Crystal, Symmetry, System, Theory, Remark, Result, experimental value
HfPtSi, F-43m, -0.75% biaxial strain in the (111) plane, GW (G₀W₀@PBE), -, calculated energy band gap 1.66 eV, -
KBe2Br3Cl2, Cm, -, r2SCAN+rVV10, -, atomic volume 24.9 Å³/atom, -
RbHSO3, R3m, -, DFT (r2SCAN), -, theoretical density 3.03 g/cm^3; E_hull (compound itself excluded from the hull) 94 meV per atom; cohesive energy per atom 3.95 eV/atom, -
RbAg3Te2, C2/m, -, hybrid DFT (HSE06), -, calculated energy band gap 0.98 eV, -
NaCaVF5, C2/m, -, r2SCAN+U, -, theoretical density 3.09 g/cm^3, -
O1-LiTiS2, -, -0.8% biaxial strain in the (11-20) plane, DFT (PBEsol), -, electronic density of states near the Fermi level (within about 0.2 eV) 0.480 states/eV per atom; mean carrier speed at the Fermi energy 3.956 10⁵ m/s; isotropically averaged Drude plasma energy 3.937 eV; ρ0λ averaged over transport directions 14.04 10⁻¹⁶ Ω m²; strain energy per atom 0.964 meV per atom; average in-plane stress (tensile positive) -1.299 GPa, -
antifluorite Li2Te, -, +2.4% uniaxial strain along [111], PBE+D3, doubtful, direction-averaged hole mass mh (harmonic mean) 0.370 mₑ; strain energy per atom 3.661 meV per atom; σ_uniaxial (tensile > 0) 2.939 GPa, -
MgNH, P4/nmm, -, "r2SCAN, averaged at 300 K", -, ⟨mh*⟩ 1.83 mₑ, -
Li2CuTaSe4, P-42m, "temperature: 600, doping: 20", DFT (r2SCAN), -, "electron m*_cond at n = 10²⁰ cm⁻³ and 600 K 1.41 mₑ; complexity factor (n-type, 10²⁰ carriers/cm³, 600 K) 1.2; maximum n-type power factor along the best axis at 600 K (τ = 10 fs) 21.2 μW/(cm K²); transport effective mass of holes for p = 10²⁰ cm⁻³ at 600 K 2.27 mₑ; p-type Fermi surface complexity factor Nv*K* at 10²⁰ cm⁻³ and 600 K 1.5; maximum p-type power factor along the best axis at 600 K (τ = 10 fs) 38.7 μW/(cm K²)", -
BiOF, P4mm, -, DFT (PBE), -, atomic volume 16.2 Å³/atom, BiOF (P4/nmm): volume 14.66 Å³/atom (diffraction)
SrPtP, P63/mmc, -, DFT (PBEsol), -, Allen–Dynes logarithmic average frequency 12.6 meV; clean-limit London penetration depth 51 nm; intrinsic coherence length ξ0 187 nm; relative spread of the superconducting gap Δk across the Fermi surface 40 %; electron–phonon coupling constant times mean square phonon energy 180 meV², -
La3Lu, Pm-3m, -, DFT (PBEsol), -, "mean linear thermal expansion coefficient at 300 K (full QHA, PBEsol) 9.5 ppm/K; proportion of the expansion from γ > 0 modes offset by γ < 0 modes at 300 K in PBEsol 2 %", -
ordered Sr0.75Ca0.25Sn4, Imm2, -, DFT (r2SCAN), -, theoretical density 6.39 g/cm^3; E_hull (compound itself excluded from the hull) 68 meV per atom; cohesive energy per atom 3.27 eV/atom; DOS at EF 0.52 per eV per atom, -
Cs4Br9Cl3, Pmn21, -, hybrid DFT (HSE06), -, calculated energy band gap 3.41 eV, -
Nb5Si3C Nowotny phase, -, -, DFT (r2SCAN), -, ΔEf -0.72 eV/atom, -
zinc-blende CdSe, F-43m, -, PBE0@PBE, -, calculated min. direct gap 2.078 eV, "band gap 1.7 eV (zincblende, 300 K)"
CdTe, -, -, LAK, -, calculated energy band gap 1.12 eV, "band gap 1.5 eV (sphalerite, at Γ)"
CuCrS2, R3m, -, DFT (r2SCAN), -, theoretical density 4.57 g/cm^3; E_hull (compound itself excluded from the hull) 10 meV per atom; cohesive energy per atom 4.09 eV/atom, -
ordered Sr0.5Ca0.5Zn2, Imm2, -, DFT (r2SCAN), -, atomic volume 22.0 Å³/atom, -
Ta2WCN2, P3m1, -, DFT (r2SCAN), -, theoretical density 15.16 g/cm^3; E_hull (compound itself excluded from the hull) 80 meV per atom; cohesive energy per atom 7.73 eV/atom; DOS at EF 0.07 per eV per atom, -
zinc-blende GeC, F-43m, -, GW (G₀W₀@PBEsol), -, calculated energy band gap 2.32 eV, -
CrAl2, I4/mmm, -, DFT (r2SCAN), -, total magnetic moment per atom 0.00 Bohr magnetons per atom, -
AlB2-type NbB2, P6/mmm, -, DFT (r2SCAN), -, lowest optical phonon frequency at Γ (imaginary shown as negative) 425.2 cm-1; phonon-limited basal-plane resistivity at 300 K 9.851 micro-ohm cm; c-axis resistivity due to electron-phonon scattering at 300 K 9.797 micro-ohm cm; λ 0.800; electron mean free path λ (300 K) 6.715 nm, "resistivity 12 μΩ cm (C32, hexagonal), resistivity 32 μΩ cm (300 K), electron–phonon coupling constant 0.36 (polycrystal, by McMillan's formula, McMillan formula from calorimetric Tc and Debye temperature)"
Cs3Co2O5, P1, transition: Curie, "r2SCAN linear response, Monte Carlo", -, linear-response Curie temperature TC 329 K, -
Rb3SrCa2Bi3, Pmmn, -, DFT (PBE), -, ΔEf -0.70 eV/atom, -
NbCo2Cu, P4/mmm, -, DFT (PBEsol), -, lowest optical phonon frequency at Γ (imaginary shown as negative) 145.3 cm-1, -
TaV2B6, R-3m, -, DFT (PBEsol), -, ΔEf -0.74 eV/atom, -
GaBAs2, P-4m2, -1% biaxial strain in the (001) plane, DFT (PBEsol), -, atomic volume 17.7 Å³/atom, -
GeSi2C2Sn, P3m1, +3.6% biaxial strain in the (0001) plane, DFT (PBEsol), -, lattice strain Δd/d0 of the (0001) planes -1.344 %, -
ZnCu, P63/mmc, -, DFT (r2SCAN), -, phonon-limited basal-plane resistivity at 300 K 4.143 micro-ohm cm; c-axis resistivity due to electron-phonon scattering at 300 K 3.445 micro-ohm cm; λ 0.281; electron mean free path λ (300 K) 19.97 nm, ZnCu (Pm-3m): resistivity 5 μΩ cm; ZnCu (Pm-3m): resistivity 6 μΩ cm (298 K)
TlIn(CN2)2, R-3m, -, r2SCAN+rVV10, -, theoretical density 5.67 g/cm^3; cohesive energy per atom 4.91 eV/atom, -
WFeP, Pnma, -, DFT (PBE), -, atomic volume 12.2 Å³/atom, -